Computed values

[DFT (r2SCAN)] Na2MgSi (space group P63/mmc): bulk modulus = 31 GPa
[DFT (r2SCAN)] triclinic LiZn6RuMo16O56 (space group P1, triclinic): volume = 18.0 Å³ per atom
[r2SCAN+rVV10] ZrB12(110) (Fm-3m)/Ca2Ga2O5(010) (Ima2) interface: shortest distance across = 1.38 Å, interface dipole = 1.47 eV
[HLE16] Co4P4Se3S (space group R3) (remark: doubtful): mean electronic relative permittivity = 27.84, long-wavelength refractive index (mean over directions) = 5.276
[DFT (PBEsol)] rhombohedral NaPS2 (space group R3m, rhombohedral): lowest optical phonon at the zone centre (negative if imaginary) = -88.66 cm⁻¹, mean electronic relative permittivity = 13.86, long-wavelength refractive index (mean over directions) = 3.723
[DFT (r2SCAN)] tetragonal CaZn6Ga2 (space group P4/mmm, tetragonal): mean Bader charge (Ca) = 1.38 e, mean Bader charge (Zn) = -0.06 e, mean Bader charge (Ga) = -0.52 e
[DFT (r2SCAN)] monoclinic Mg6ZnGa2 (space group C2/m, monoclinic): permittivity at 633 nm (ε1) = -33, permittivity at 633 nm (ε2) = 21
[r2SCAN+rVV10] triclinic C8H18MnN16O6 (space group P-1, triclinic): mean Bader basin volume (Mn) = 10.2 Å³, mean Bader basin volume (C) = 8.5 Å³, mean Bader basin volume (O) = 18.6 Å³, mean Bader basin volume (N) = 13.1 Å³, mean Bader basin volume (H) = 2.7 Å³
[DFT (r2SCAN)] tetragonal Ba4CoCuAg2N2 (space group I4/mmm, tetragonal): calculated band gap = 0.00 eV
[DFT (r2SCAN)] monoclinic AlNbO4 (space group P2/c, monoclinic), T = 300 K: lattice thermal conductivity = 10 W/(m K), isotopically pure lattice thermal conductivity = 10 W/(m K), lattice thermal conductivity in 100 nm grains = 6.9 W/(m K), lattice thermal diffusivity = 3.5 mm²/s, isochoric heat capacity = 2.90 MJ/(m³ K), heat capacity weighted anharmonic linewidth percent of frequency = 1.6; vs measured: AlNbO4 (C2/m): thermal conductivity 2 W/(m K) (polycrystal, 90.6% dense, 298 K, laser flash with DSC heat capacity)
[r2SCAN+rVV10] rhombohedral Zn2GaCr3Te8 (space group R-3m, rhombohedral): field gradient Vzz (Zn) = 0.36 ×10²¹ V/m², field gradient's asymmetry (Zn) = 0.00, quadrupole coupling size (Zn) = 1.05 MHz, highest NQR line (Zn) = 0.315 MHz, field gradient Vzz (Ga) = -0.46 ×10²¹ V/m², field gradient's asymmetry (Ga) = 0.00
[DFT (r2SCAN)] HgTe (space group P42/mnm): volume = 37.7 Å³ per atom; vs measured: HgTe (F-43m): volume 33.50 Å³/atom (diffraction)
[DFT (r2SCAN)] tetragonal MgCu2SiSe4 (space group I-42m, tetragonal): electron effective mass = 0.16 electron masses
[DFT (r2SCAN)] tetragonal Y5Zn2Al (space group I4/mcm, tetragonal) (remark: metallic, and in good metals electrons carry most of the heat): bulk over shear modulus = 2.38, longitudinal sound speed = 4.23 km/s, transverse sound speed = 2.19 km/s, mean sound speed = 2.46 km/s, Debye temperature = 247 K, minimum lattice thermal conductivity = 0.55 W/(m K)
[r2SCAN shifted to the HSE06 gap] pyrargyrite (Ag3SbS3) (space group R3c, rhombohedral): calculated onset above band gap = 0.85 eV, onset of direct absorption at 10 per μm = 2.81 eV, direct absorption at 589 nm = 0.00 per μm, efficiency of an ideal solar cell 0.5 μm thick by direct absorption = 8.4 %
[HSE06+SOC] rhombohedral AgRhSe2 (space group R-3m, rhombohedral), electrons: Seebeck coefficient at 600 K (doping 1e+18 per cm³) = -569 μV/K, Seebeck coefficient at 600 K (doping 1e+19 per cm³) = -375 μV/K, Seebeck coefficient at 600 K (doping 1e+20 per cm³) = -188 μV/K, Seebeck coefficient at 600 K (doping 1e+21 per cm³) = -63 μV/K
[DFT (r2SCAN)] Pt7Cu (space group Fm-3m): states at the Fermi level per eV per atom of its element (Pt 5d) = 1.24, states at the Fermi level per eV per atom of its element (Cu 3d) = 0.16
[DFT (r2SCAN)] (10-10)-oriented hexagonal CeZnIn surface (space group P6_3/mmc, hexagonal), top layer half a plane of Ce, then ZnIn: tensile surface stress averaged over directions = 0.3 N/m
[r2SCAN+rVV10] monoclinic NaCuInCl6 (space group C2, monoclinic): formation energy = -1.38 eV per atom
[hybrid DFT (HSE06)] Co3Se4O10Cl2 (space group C2/m): sizes of the largest moments within atomic spheres (Co) = 2.63 μB
[DFT (r2SCAN)] hexagonal Mg3Ru2RhSn3 (space group P-62m, hexagonal): resistivity times mean free path along worst axis = 22.5 ×10⁻¹⁶ Ω m²
[DFT (r2SCAN)] tetragonal LaAu2Sn2 (space group P4/nmm, tetragonal): states at the Fermi level per eV per atom of its element (La 5d) = 0.63, states at the Fermi level per eV per atom of its element (La 4f) = 0.13, states at the Fermi level per eV per atom of its element (Au 5d) = 0.097, states at the Fermi level per eV per atom of its element (Sn 5s) = 0.052, states at the Fermi level per eV per atom of its element (Sn 5p) = 0.37
[DFT (r2SCAN)] orthorhombic V5Sb (space group Cmmm, orthorhombic): permittivity at 633 nm (ε1) = 5.7, permittivity at 633 nm (ε2) = 21
[DFT (r2SCAN)] Ca2Pt3GaAl4 (space group P-4m2): electrons per atom (filled shells, Al 3p) = 2.3, band centre from the Fermi level (filled shells, Al 3p) = -3.46 eV
[r2SCAN+U] monoclinic MgCoP4O12 (space group C2/c, monoclinic): elastic constant (C46) = -4.9 GPa
[hybrid DFT (HSE06)] InGaZnO4 (space group P2/m), F on O's site next to Sn on In's site, an ordered alloy (remark: at or just beyond a band edge in HSE06): transition level above valence band (+2/0) = 3.20 eV, transition level below conduction band (+2/0) = -0.21 eV
[DFT-LDA] rock-salt TaC (space group Fm-3m): density of states within about 0.2 eV of the Fermi level = 0.307 states/eV per atom, mean Fermi velocity = 9.624 10⁵ m/s
[r2SCAN+D3(BJ)] hexagonal PtO2 (space group P6_3mc, hexagonal), -2% biaxial strain parallel to (0001): lowest optical phonon at the zone centre (negative if imaginary) = 33.42 cm⁻¹, mean lattice thermal conductivity at 300 K = 309.8 W/(m K), lattice thermal conductivity across the c axis at 300 K = 463.0 W/(m K), mean lattice thermal conductivity at 300 K with a single isotope of each element = 333.2 W/(m K)
[DFT (r2SCAN)] Cu2TiSb (space group P4/mmm): states at the Fermi level = 0.42 per eV per atom
[r2SCAN+SOC] tetragonal Ag2GaAlS4 (space group I-4, tetragonal), holes: Seebeck coefficient at 300 K (doping 1e+18 per cm³) = 689 μV/K, Seebeck coefficient at 300 K (doping 1e+19 per cm³) = 492 μV/K, Seebeck coefficient at 300 K (doping 1e+20 per cm³) = 306 μV/K, Seebeck coefficient at 300 K (doping 1e+21 per cm³) = 147 μV/K
[DFT (r2SCAN)] cubic Y3Co4Ga4 (space group I-43m, cubic): magnetic moment = 0.00 μB per atom
[BLYP+SOC] tetragonal Hf3MoRu2 (space group P4/mmm, tetragonal) (remark: doubtful: it includes the strain energy of another functional's geometry): formation energy = -0.54 eV per atom